Computed values

tetragonal ordered Sr0.5Ca0.5O (space group I41/amd) was studied in LDA, where its calculated E_gap equals 3.30 eV.
Within HSE06, orthorhombic LiBa4BiTe3 (space group Pnma) is found to have a calculated E_gap of 1.63 eV.
monoclinic Ba3Sc2Bi4 (space group C2/m) was studied in HSE06, where its calculated E_gap equals 0.19 eV.
When GeBi4Te7 (P-3m1) is measured, the band gap is 0.17 eV (layered, alternating Bi2Te3 quintuple and GeBi2Te4 septuple layers, PbBi4Te7 type, single crystal, 23 K, ARPES). trigonal GeBi4Te7 (space group P-3m1) was studied in DD-r2SCANH, where its calculated E_gap equals 0.91 eV.
Within DD-r2SCANH, triclinic C6H4BrAsO2 (space group P1) (under an applied pressure of 2 GPa) is found to have a calculated E_gap of 3.89 eV.
trigonal MgTlBiCl6 (space group P312) was studied in RS-DDH, where its calculated E_gap equals 5.70 eV.
Within HSE06, hexagonal LuAl3C3 (space group P63/mmc) is found to have a calculated E_gap of 0.70 eV.
Rb2TlSbO4 (space group Imm2) (on the lattice of Rb2TlPO4) was studied in r2SCAN, where its calculated E_gap equals 3.33 eV.